First-principles data

crystal, space group, case, functional, remark, result, experiment
Ti5As2, Pmc21, -, "PET-OMat, harmonic, at constant volume, on a structure that the potential relaxed and DFT didn't", -, "constant-volume heat capacity C_V at 298 K (MLIP, harmonic approximation) 159.6 J/(mol K)", -
Sc3Pt4In, Pmma, -, r2SCAN, -, E above hull 17 meV/atom; cohesive energy per atom 5.81 eV/atom; electronic density of states at the Fermi level N(E_F) 0.45 per eV per atom; unrenormalized Sommerfeld coefficient γ_0 8.40 mJ/(mol K²); theoretical density 12.1 g/cc; ΔE_f with SOC -1.125 eV/atom, -
Sr6CdSn(BO3)6, R-3, -, r2SCAN, -, S_vib at 50 K 48 J/(mol K); S_vib at 100 K 173 J/(mol K); S_vib at 200 K 419 J/(mol K); S_vib at 298 K 618 J/(mol K); S_vib at 600 K 1053 J/(mol K); S_vib at 1000 K 1424 J/(mol K), -
MnSc2Se4, C2/m, -, r2SCAN, -, S_vib at 50 K 23.8 J/(mol K); S_vib at 100 K 82.6 J/(mol K); S_vib at 200 K 178.5 J/(mol K); S_vib at 298 K 242.9 J/(mol K); S_vib at 600 K 361.2 J/(mol K); S_vib at 1000 K 449.4 J/(mol K), -
BaCaZnP2, Cmc21, -, r2SCAN+rVV10, -, S_vib at 50 K 19.5 J/(mol K); S_vib at 100 K 59.0 J/(mol K); S_vib at 200 K 124.5 J/(mol K); S_vib at 298 K 169.5 J/(mol K); S_vib at 600 K 254.0 J/(mol K); S_vib at 1000 K 317.0 J/(mol K), -
Cu2Al2Te3Se, C2, -, r2SCAN+rVV10, -, S_vib at 50 K 42.4 J/(mol K); S_vib at 100 K 111.2 J/(mol K); S_vib at 200 K 216.8 J/(mol K); S_vib at 298 K 288.8 J/(mol K); S_vib at 600 K 423.2 J/(mol K); S_vib at 1000 K 524.0 J/(mol K), -
FeCo2ZnC, C2/m, -, r2SCAN, -, E above hull 211 meV/atom; cohesive energy per atom 4.54 eV/atom; electronic density of states at the Fermi level N(E_F) 0.33 per eV per atom; unrenormalized Sommerfeld coefficient γ_0 3.85 mJ/(mol K²); theoretical density 7.68 g/cc, -
iron(II) sulfide (FeS), P63/mmc, -, PBEsol+DMFT, -, electronic specific-heat coefficient γ 8.168 mJ/(mol K²), "FeS (P4/nmm): Sommerfeld coefficient = 3.8 mJ/(mol K²) (from 0.4 to 15 K, from the heat capacity, on crystals)"
MgAg12Al3, P4/mmm, -, r2SCAN, -, E above hull 36 meV/atom; cohesive energy per atom 2.98 eV/atom; electronic density of states at the Fermi level N(E_F) 0.28 per eV per atom; unrenormalized Sommerfeld coefficient γ_0 10.7 mJ/(mol K²); theoretical density 8.61 g/cc, -
Nd3Ru2Ge2, Pbcm, -, r2SCAN, -, E above hull 0.0 meV/atom; electronic density of states at the Fermi level N(E_F) 0.35 per eV per atom; unrenormalized Sommerfeld coefficient γ_0 5.74 mJ/(mol K²); theoretical density 8.34 g/cc, -
Co4NiAg3, R-3m, -, PBEsol+DMFT, -, electronic specific-heat coefficient γ 379.68 mJ/(mol K²), -
Co4PtRh3, R3m, pressurized to 10 GPa, PBEsol+DMFT, -, electronic specific-heat coefficient γ 86.08 mJ/(mol K²), -
CaYZn2, P4/mmm, -, r2SCAN, -, E above hull 15 meV/atom; cohesive energy per atom 2.61 eV/atom; electronic density of states at the Fermi level N(E_F) 0.48 per eV per atom; unrenormalized Sommerfeld coefficient γ_0 4.48 mJ/(mol K²); theoretical density 4.64 g/cc, -
MgHfPt2, Fm-3m, -, PBEsol, -, minimum optical phonon frequency ω_min at the Γ point (imaginary modes negative) 75.08 1/cm; isotropically averaged linear thermal expansion coefficient (TEC) at room temperature 9.940 ×10⁻⁶ K⁻¹; mean Gruneisen parameter ⟨γ⟩ (300 K) 2.156; molar heat capacity at constant pressure and 300 K 98.40 J/(mol K); S(298.15 K) 166.44 J/(mol K), -
VPdPt, Cmcm, -, r2SCAN, -, E above hull 17 meV/atom; cohesive energy per atom 5.30 eV/atom; electronic density of states at the Fermi level N(E_F) 0.52 per eV per atom; unrenormalized Sommerfeld coefficient γ_0 3.66 mJ/(mol K²); theoretical density 13.43 g/cc; ΔE_f with SOC -0.473 eV/atom, -
ZrV2N, P4/nmm, -, PBEsol+DMFT, -, electronic specific-heat coefficient γ 10.804 mJ/(mol K²), -
LaTiAsO6, P6322, -, "r2SCAN+U, quasi-harmonic to first order, at constant pressure, with the electrons' part, if any", -, C_p(300 K) from r2SCAN+U 165.6 J/(mol K), -
Ta2CrFeRu2, C2/m, +3% uniaxial strain parallel to [100], PBEsol+DMFT, -, electronic specific-heat coefficient γ 27.198 mJ/(mol K²), -
CoAl3, Cmcm, -, PBEsol+DMFT, -, electronic specific-heat coefficient γ 5.248 mJ/(mol K²), -
"Pd5In3:Zn,Ga (6 Zn_Pd per 20 Pd sites, 2 Ga_In per 12 In sites)", -, -, r2SCAN, it fails the test of stability, (V_compound − V_elements)/V_elements -11.2 %; heat of formation -0.489 eV/atom; formation energy relative to competing phases 0.088 eV/atom, -
TaCoGe, P4/nmm, -, PBEsol+DMFT, -, electronic specific-heat coefficient γ 3.312 mJ/(mol K²), -
Ca2PdAl6, P-3m1, -, r2SCAN, -, E above hull 90 meV/atom; cohesive energy per atom 3.73 eV/atom; electronic density of states at the Fermi level N(E_F) 0.39 per eV per atom; unrenormalized Sommerfeld coefficient γ_0 8.37 mJ/(mol K²); theoretical density 3.28 g/cc, -
"amorphous SiCaBYON (21.3 at.% Si, 11.5 at.% Ca, 6 at.% B, 3.8 at.% Y, 35.1 at.% O and 22.4 at.% N)", -, -, r2SCAN+rVV10, a learned potential made the glass, vibrational entropy at 300 K 1.82 k_B per atom; E_ZPE 95.4 meV/atom, -
PrRhIn5, P4/mmm, -, r2SCAN, -, E above hull 0.0 meV/atom; electronic density of states at the Fermi level N(E_F) 0.26 per eV per atom; unrenormalized Sommerfeld coefficient γ_0 4.34 mJ/(mol K²); theoretical density 8.19 g/cc, -
Ti4TaIr5, P4/mmm, -, r2SCAN, -, E above hull 33 meV/atom; cohesive energy per atom 7.11 eV/atom; electronic density of states at the Fermi level N(E_F) 0.75 per eV per atom; unrenormalized Sommerfeld coefficient γ_0 17.6 mJ/(mol K²); theoretical density 14.71 g/cc; ΔE_f with SOC -0.874 eV/atom, -
Ag2NiCr3Se8, R-3m, -, r2SCAN, -, C_V at 50 K 108 J/(mol K); C_V at 100 K 227 J/(mol K); C_V at 200 K 308 J/(mol K); C_V at 298 K 329 J/(mol K); C_V at 600 K 344 J/(mol K); C_V at 1000 K 347 J/(mol K), -
NaMgSb, P4/nmm, -, r2SCAN+rVV10, -, S_vib at 50 K 14.7 J/(mol K); S_vib at 100 K 42.6 J/(mol K); S_vib at 200 K 84.6 J/(mol K); S_vib at 298 K 112.5 J/(mol K); S_vib at 600 K 163.2 J/(mol K); S_vib at 1000 K 201.3 J/(mol K), -
VNi6Si, P4/mmm, -, r2SCAN, -, E above hull 18 meV/atom; cohesive energy per atom 4.97 eV/atom; electronic density of states at the Fermi level N(E_F) 0.57 per eV per atom; unrenormalized Sommerfeld coefficient γ_0 10.80 mJ/(mol K²); theoretical density 8.41 g/cc, -
CuCr2S4, Fd-3m, -, "r2SCAN, harmonic, at constant volume", -, "constant-volume heat capacity at 298 K (r2SCAN, harmonic approximation) 155.4 J/(mol K)", -
Ti2Ta4In3C3, C2/c, -, r2SCAN, -, E above hull 10 meV/atom; cohesive energy per atom 6.54 eV/atom; electronic density of states at the Fermi level N(E_F) 0.30 per eV per atom; unrenormalized Sommerfeld coefficient γ_0 8.5 mJ/(mol K²); theoretical density 10.86 g/cc; ΔE_f with SOC -0.613 eV/atom, -
Pd, Fm-3m, -, r2SCAN, -, isotropically averaged linear thermal expansion coefficient (TEC) at room temperature 11.62 ×10⁻⁶ K⁻¹; mean Gruneisen parameter ⟨γ⟩ (300 K) 2.322; molar heat capacity at constant pressure and 300 K 25.79 J/(mol K); S(298.15 K) 37.44 J/(mol K), "linear thermal expansion coefficient = 11.1 10⁻⁶/K (fcc, 293 to 373 K), Grüneisen parameter = 2.26, heat capacity = 25.5 J/(mol K) (fcc), standard entropy = 8.9 cal/(mol K) (298 K)"
CaYRhPd, P4mm, -, r2SCAN, -, E above hull 41 meV/atom; cohesive energy per atom 4.67 eV/atom; electronic density of states at the Fermi level N(E_F) 0.31 per eV per atom; unrenormalized Sommerfeld coefficient γ_0 2.96 mJ/(mol K²); theoretical density 6.77 g/cc, -